Q: What does DFT (LDA) give for Hf2ZrS4Se2 (Cm)?
A: The E_f is -1.58 eV atom⁻¹.

Q: What does DFT-r2SCAN give for Cu8Au4Ge (Pmm2)?
A: The Vzz(Ge) is -10.8 ×10²¹ V/m², the asymmetry parameter of the electric field gradient at Ge is 0.01, the Ge quadrupolar coupling constant CQ (absolute value) is 51.3 MHz and the highest-frequency Ge NQR line is 8.55 MHz.

Q: What does DFT-r2SCAN give for SnNb2O6 (R3m) (at 300 K)?
A: The phonon frequency below which 50% of the heat is carried for a grain size of 100 nm is 95 1/cm and the phonon frequency below which 90% of the heat is carried for a grain size of 100 nm is 409 1/cm.

Experimentally, MgSe (phase not stated) has a cohesive energy of 662 kJ/mol (heats of formation). Experimentally, MgSe (rock salt, Fm-3m) has a density of 4.21 g/cm³.
Task: estimate the r2SCAN+rVV10 result for MgSe (Pm-3n).
Answer: formation energy relative to the convex hull 147 meV/atom, cohesive energy per atom 3.58 eV atom⁻¹ and volumetric mass density 2.67 g/cm^3

Q: What does r2SCAN0 give for Ba3Ho2P4S16 (Pbcn)?
A: The E_f is -1.45 eV atom⁻¹.

Q: What does TM give for Si_Al (next to 4 Sb) in In2AlAsSb2 (P3m1) (doped with 25% silicon) (remark: doubtful)?
A: The net spin magnetization integrated over the cell is 0.145 μB and the highest spin magnetic moment among all atomic sites is 0.033 μB.

Task: estimate the r2SCAN with HSE06 band edges result for Sn_Bi in rhombohedral BiAlO3.
Answer: (+1/-1) level relative to the valence band maximum 2.44 eV and (+1/-1) level's depth below the conduction band minimum 1.70 eV

Q: What does DFT-r2SCAN give for Ta3Pd2Pt2 (Cmmm)?
A: The N(EF) with SOC is 0.53 per eV per atom.

Q: What does r2SCAN+rVV10 give for Ba2CaGa2As4 (C2/m)?
A: The dNN(Ga–As) is 2.40 Å, the dNN(Ca–As) is 2.96 Å and the dNN(Ba–As) is 3.30 Å.

Task: estimate the HSE06 + spin-orbit coupling result for holes in orthorhombic MgGeN2 (Pna21).
Answer: Seebeck coefficient at 300 K and a carrier concentration of 1e+18 cm⁻³ 535 μV/K, Seebeck coefficient at 300 K and a carrier concentration of 1e+19 cm⁻³ 340 μV/K, Seebeck coefficient at 300 K and a carrier concentration of 1e+20 cm⁻³ 165 μV/K and Seebeck coefficient at 300 K and a carrier concentration of 1e+21 cm⁻³ 73 μV/K

Q: What does r2SCAN+rVV10 give for Si42S58 glass (remark: a learned potential made the glass)?
A: The specific mass is 1.79 g/cm^3.

Q: What does r2SCAN + spin-orbit coupling give for holes in Pd(NO3)2 (P21/c)?
A: The Seebeck coefficient at 600 K and a carrier concentration of 1e+18 cm⁻³ is 791 μV/K, the Seebeck coefficient at 600 K and a carrier concentration of 1e+19 cm⁻³ is 592 μV/K, the Seebeck coefficient at 600 K and a carrier concentration of 1e+20 cm⁻³ is 394 μV/K and the Seebeck coefficient at 600 K and a carrier concentration of 1e+21 cm⁻³ is 193 μV/K.

Task: estimate the DFT-r2SCAN result for TiTe2 (R-3m).
Answer: SC transition temperature (mu star = 0.10) 0.19 K and SC transition temperature (mu star = 0.16) 0.00 K

Q: What does r2SCAN+rVV10 give for Ge10Sb8Te82 glass (remark: a learned potential made the glass; its conductivities tend to be high)?
A: The κ_min (Cahill-Pohl, 300 K) is 0.23 W/m-K, the Cahill-Pohl minimum thermal conductivity at high temperature is 0.23 W/m-K, the longitudinal sound velocity vl is 2.19 km/s and the transverse speed of sound is 1.14 km/s.

Q: What does DFT-r2SCAN give for Sr8Rh3IrO16 (I-4)?
A: The average Bader charge of Sr is 1.60 e, the average Bader charge of Rh is 1.53 e, the average Bader charge of Ir is 1.92 e and the average Bader charge of O is -1.21 e.

Task: estimate the r2SCAN+rVV10 shifted to the HSE06 gap result for TaIrS4 (Pmn21).
Answer: calculated blueshift of the absorption onset from the bandgap 0.09 eV, direct absorption onset at α = 10 μm⁻¹ 1.63 eV, direct-transition absorption coefficient α(589 nm) 8.1 per μm and maximum theoretical PV efficiency for a 0.5-micrometer-thick absorber (direct absorption only) 28.8 %

Task: estimate the r2SCAN+SOC result for Ge substituting for C (next to 6 Ti) in Ti3TaC2 (R-3m) (1 in 8) (remark: doubtful: it includes the strain energy of another functional's geometry).
Answer: ΔE_sub 3.68 eV

Task: estimate the r2SCAN+rVV10 result for K2Pb2S3 (I213).
Answer: conduction-band effective mass 0.36 m_e

Task: estimate the DFT-r2SCAN result for Rb2LiCuH4 (Fddd).
Answer: hole effective mass along the a axis 2.0 m_e, c-axis hole mass mh,c 5.8 m_e and effective mass of holes in the b direction 17 m_e

Task: estimate the SevenNet-l3i5 (machine-learned potential) result for Zr6RuIn2 (P-62m) (remark: without LO-TO splitting).
Answer: highest-frequency Γ mode without LO–TO splitting 167 1/cm

Q: What does r2SCAN with HSE06 band edges give for interstitial H in Bi2GeO5 (Cmc21)?
A: The (+1/-1) level relative to the valence band maximum is 3.03 eV and the (+1/-1) level's depth below the conduction band minimum is 0.73 eV.

Task: estimate the DFT-r2SCAN result for Ca2CoZnN (P4/mmm).
Answer: E_f -0.47 eV atom⁻¹

Task: estimate the r2SCAN+rVV10 result for C3H10Br3HgN (P21/c).
Answer: effective mass of holes in the b direction 1.4 m_e and mh* (2° from c) 5.2 m_e

In the lab, KBiSe2 (R-3m) shows a band gap of 1.09 eV (powder, diffuse reflectance). In the lab, KBiSe2 (alloy, Fm-3m) shows a band gap of 0.84 eV (diffuse reflectance).
Task: estimate the DFT-HSE06 result for alpha-NaFeO2-type KBiSe2.
Answer: calculated smallest direct gap 2.10 eV, bandgap calculated with spin–orbit coupling (SOC) 1.17 eV and calculated Eg^dir (with SOC) 1.47 eV

Task: estimate the r2SCAN+rVV10 result for KLi2(OH)3 (P21/m).
Answer: G 21 GPa and tensile modulus 54 GPa

Task: estimate the r2SCAN with HSE06 band edges result for V_Ti in BaTi2O5 (Pnma) (direct coordinates 0.15 0.25 0.59, Wyckoff symbol 4c).
Answer: (+3/+2) level relative to the valence band maximum 0.84 eV, (+3/+2) level's depth below the conduction band minimum 3.69 eV, (+2/+1) level relative to the valence band maximum 0.93 eV and (+2/+1) level's depth below the conduction band minimum 3.61 eV

Task: estimate the r2SCAN+rVV10 result for Ba2VSe4 (P21/m) (at 600 K).
Answer: κL 0.55 W/m-K, κL (isotopically pure) 0.55 W/m-K, lattice thermal conductivity κL for 100 nm grains 0.51 W/m-K, phonon thermal diffusivity Dph 0.41 mm²/s, CV 1.36 MJ/(m³ K) and heat-capacity-weighted anharmonic linewidth-to-frequency ratio in percent 5.6

Task: estimate the r2SCAN+U result for Na2MnCr2O6 (C2/m).
Answer: electron effective mass along a direction 2° from [101] 2.9 m_e, electron mass parallel to the b-axis 5.3 m_e and electron effective mass along a direction 5° from [10−1] 10 m_e

Q: What does r2SCAN+U give for CeIn2GaCl6 (P21/c)?
A: The E_f is -1.58 eV atom⁻¹.

Task: estimate the r2SCAN+rVV10 result for Ac2C2I (C2/c).
Answer: E_f -0.80 eV atom⁻¹

Task: estimate the DFT-r2SCAN result for VNbMo6 (Amm2).
Answer: volumetric mass density 9.586 g/cm^3, average nearest-neighbour interatomic distance 2.709 Å, a 4.447 Å, cell parameter along the b axis 6.299 Å, c-axis lattice parameter 8.900 Å and mean distance d_avg of the 8 nearest atoms from the V site 2.722 Å

Task: estimate the DFT-r2SCAN result for Ta3VW6 (P21/m).
Answer: E_f -0.08 eV atom⁻¹